In the gas phase, thallium has a first ionization energy of 6.11 eV as a free atom. For plutonium, the first ionization energy is 6.03 eV. Erbium has a first ionization energy of 6.11 eV. Tables give the first ionization energy of Lr as 4.96 eV.